scandium titanium zinc nitride Sc₂TiZnN [#123] by r²SCAN → ρ0 × λ (∥ c) 14.32 10⁻¹⁶ Ω m²
tetragonal AgGaS₂, vacant gallium site (Va(Ga)) by r2SCAN with HSE06 band edges (remark: further charges may be stable) → no. of unpaired e⁻ (charge +2) 1, no. of unpaired e⁻ (charge +1) 0.00, no. of unpaired e⁻ (charge 0) 1, no. of unpaired e⁻ (charge -1) 2, no. of unpaired e⁻ (charge -2) 1, no. of unpaired e⁻ (charge -3) 0.00
BaMg₉In₃ intermetallic [#12] by r²SCAN → modulus of rigidity 26.3 GPa, E-modulus 64.5 GPa, Poisson's ratio (μ) 0.23, theoretical density 3.59 g/cm³, bulk modulus 39.2 GPa, universal anisotropy index A^U 0.17
Sr3V2O3S4 [P63] by r²SCAN → hull distance 0.0 meV/atom, cohesion energy 5.31 eV/atom, theoretical density 3.76 g/cm³
barium tungsten oxide Ba₃WO₆ [#148], (01-12) facet, Ba termination above BaO₂ by r²SCAN → direction-averaged surface stress (tensile positive) 0.4 N/m
VNi2Te6 [C2/m], at 6 GPa by HSE06+D3(BJ) → calculated energy band gap 0.0 eV
BaSrSiO₄ [#19], 600 K by r²SCAN → cubic anharmonic force as a percentage of the harmonic force at classical thermal displacements 21, percentage share of four-phonon interactions in the scattering of heat-conducting phonons 14, percentage of κ_lat carried by phonon coherences 43
Sc3IrO7 [C2221] by r²SCAN → Curie-Weiss temperature θCW -135 K
Zr₀.₉₅₂W₀.₀₄₈S₂ [#164], disordered solid solution by r2SCAN+rVV10 → formation energy -1.7 eV/atom
barium sulfide BaS₂ [#15] by HSE06 → calculated energy band gap 2.7 eV; vs experiment: BaS2 (C2/c): band gap 2.72 eV (nanostructure, diffuse reflectance)
C12H16O2 [P-1] by r2SCAN+rVV10 → Pugh ratio (K/G) 1.59, longitudinal speed of sound 3.99 km s⁻¹, sound velocity vT (shear mode) 2.33 km s⁻¹, average sound velocity 2.59 km s⁻¹, ΘD 387 K, κ_min 1.2 W/m-K
cesium sodium protactinium chloride CsNaPaCl₆ [#163] by r2SCAN+rVV10 → distance between the nearest protactinium and chlorine atoms 2.65 angstrom, distance between the nearest sodium and chlorine atoms 2.77 angstrom, distance between the nearest cesium and chlorine atoms 3.43 angstrom